First-principles data

weberite-type Ag2NiCrF7 (space group Imma, #74); DFT-HSE06; calculated Eg 3.5 eV
Ag2Bi (space group Fd-3m, #227); DFT-r2SCAN; V/N 22 Å^3/atom
Mo2CoRu (space group I4/mmm, #139); r2SCAN + spin-orbit coupling; μ_orb of Co (spins ∥ c) 0.064 μ_B; orbital moment of Co for a-axis magnetisation 0.057 μ_B; orbital moment of Ru for a-axis magnetisation 0.000 μ_B
NaLiPbGeBr6 (space group R3, #146); GAM; calculated Eg 2.8 eV
crystalline AlHf/a-HfSiO4 stack, with 4.5 interfacial O atoms per nm²; DFT-r2SCAN (remark: a learned potential made the glass; this method failed its lab check); WF_eff 3.786 eV
SnSb2Te4 (space group R-3m); rVV10; V/N 34 Å^3/atom [experimental value: volume = 31.94 Å³/atom (diffraction)]
hcp palladium; DFT-r2SCAN; incompressibility 182 GPa [experimental value: Pd (fcc, Fm-3m): bulk modulus = 180 GPa]
Zr3Ni2Zn9 (space group Immm); DFT-r2SCAN; width of the photon-energy range with hyperbolic dispersion 0.00 eV; interband ε2 averaged over 800–2500 nm 43
BaNiS3 (space group P63/mmc, #194); DFT-r2SCAN; formation energy -1.1 eV/atom
Ga3Sn (space group I4/mmm, #139); DFT-r2SCAN; real dielectric function ε1(633 nm) -52; imaginary part of the relative permittivity at 633 nm 33
NaIrF6 (space group R-3); DFT-r2SCAN; electron mass parallel to the c-axis 48 m_0
C2H6KO6P (space group P21/c); r2SCAN+rVV10; formation energy -1.3 eV/atom
Sr4CdTl3 (space group I4/mmm, #139); DFT-r2SCAN; Fermi-level DOS including spin-orbit effects 0.66 per eV per atom
La3ONSe2 (space group C2/m, #12), temp. 600 K; DFT-r2SCAN; lattice thermal conductivity (κl) along [100] 1.2 W/m-K; b-axis lattice thermal conductivity 1.9 W/m-K; κL,c 0.91 W/m-K
La2ScHfPt2 (space group Ibam, #72); DFT-r2SCAN; Drude plasma frequency 3.56 eV; root-mean-square Fermi velocity 3.50 ×10⁵ m/s; bulk resistivity × electron mean free path 14.8 ×10⁻¹⁶ Ω m²; lowest free-carrier plasma energy 3.19 eV; Drude plasma energy (maximum over directions) 4.08 eV; ρλ along the most favorable axis 11.9 ×10⁻¹⁶ Ω m²
Cd0.857Ge0.143Te (space group F-43m, #216), random-alloy phase; r2SCAN+rVV10; formation energy -0.4 eV/atom
CsTl2U3Se8 (space group Cm); r2SCAN+rVV10; Tl-6s N(EF) per eV per Tl atom 0.002; Tl-6p N(EF) per eV per Tl atom 0.005; U-6d N(EF) per eV per U atom 0.032; U-5f N(EF) per eV per U atom 0.42; Se-4p N(EF) per eV per Se atom 0.015
Mn3Si3O10 (space group C2/c, #15); r2SCAN+U; ⟨V_Bader⟩(Mn) 9.3 Å³; ⟨V_Bader⟩(Si) 2.8 Å³; ⟨V_Bader⟩(O) 15.1 Å³
La2Pt6AlB (space group I4mm, #107); DFT-r2SCAN; Drude plasma frequency 3.45 eV; root-mean-square Fermi velocity 7.40 ×10⁵ m/s; bulk resistivity × electron mean free path 31.6 ×10⁻¹⁶ Ω m²; lowest free-carrier plasma energy 3.44 eV; Drude plasma energy (maximum over directions) 3.45 eV; ρλ along the most favorable axis 30.7 ×10⁻¹⁶ Ω m²
MgLa2CoC (space group P4/mmm, #123), at 6 gigapascals; TM; calculated Eg 0.0 eV
ZrTaN (space group P4/nmm, #129); isotropic Eliashberg theory in r2SCAN; superconducting critical temperature Tc (isotropic Migdal–Eliashberg, r2SCAN) 1.9 K
Cs(O2)4 (space group Immm, #71); r2SCAN+rVV10; hull distance 0.0 meV atom⁻¹; cohesive energy (E_coh) 3.04 eV/atom; mass per unit volume 3.21 g cm⁻³
amorphous Zn67Ga26In7 oxide; r2SCAN+rVV10 (remark: a learned potential made the glass); mass density ρm 5.467 g cm⁻³; Young's modulus of elasticity 87.867 GPa; average cation coordination number 4.282; avg. bond length 1.970 Å; formation energy relative to the pure elements -1.682 eV/atom
K3La3PtO8 (space group R-3m, #166); DFT-r2SCAN; energy spacing of the two uppermost valence bands 0.01 eV
KWO3 (space group Pn-3); r2SCAN+rVV10; V/N 14 Å^3/atom
HfNb2N (space group P4/nmm); DFT-r2SCAN (remark: metallic, and in good metals electrons carry most of the heat); electron thermal conductivity ke at 300 K (WF law) 19 W/m-K; ratio of bulk modulus to shear modulus 3.34; longitudinal speed of sound 5.25 km s⁻¹; transverse sound velocity 2.43 km s⁻¹; average sound velocity 2.74 km s⁻¹; θ_Debye 330 K; amorphous limit of the lattice thermal conductivity 0.92 W/m-K
Ti2V2In (space group I4/mmm, #139); DFT-r2SCAN; Ti 3d orbital occupancy per atom 2.9; mean energy of the filled titanium 3d states measured from the Fermi level -1.51 eV; V 3d orbital occupancy per atom 3.9; mean energy of the filled vanadium 3d states measured from the Fermi level -1.48 eV; In 5s orbital occupancy per atom 1.2; mean energy of the filled indium 5s states measured from the Fermi level -6.20 eV
RbSb (space group P21/c, #14); r2SCAN+rVV10; V/N 42 Å^3/atom [experimental value: volume = 41.24 Å³/atom (293 K, diffraction)]
Y2Au2Ga3 (space group C2/m, #12); DFT-r2SCAN; width of the photon-energy range with hyperbolic dispersion 0.00 eV; interband ε2 averaged over 800–2500 nm 43
monolayer Sb2Te3 on NbS2; r2SCAN+rVV10 with HSE06 band edges (remark: this method failed a lab check: a barrier's change between two contacts, against spectra); electron injection barrier 0.572 eV; hole injection barrier 0.162 eV
Sc2Te5O13 (space group P-1, #2), temp. 300 K; r2SCAN+rVV10; third-order force as a percentage of the second-order force for classical thermal displacements 15; Γ_4ph as a percentage of Γ_total for heat-carrying phonons 7; percentage contribution of tunneling to thermal conductivity 20
Ti3TaNb2GeSi2 (space group Ima2, #46); DFT-PBEsol; formation energy -0.7 eV/atom